First-principles data

We ran HSE06 with spin-orbit coupling on Bi₂TeSe₂ (R3m) and found that its fraction of the CBM spin texture along a single axis (HSE06) is 50 %, its CBM spin splitting (HSE06) is 134 meV, its HSE06 band gap including spin-orbit coupling is 0.33 eV, its VB-edge spin splitting Δ_v from HSE06 is 41 meV, its CBM Rashba splitting coefficient calculated with HSE06 is 1.68 eV Å and its overall weight of one spin axis in the CB-edge spin texture with the HSE06 hybrid functional is 50 %. Experimentally, Bi2TeSe2 (alloy, R-3m) has a band gap of 0.25 eV (ARPES at 10-80 K).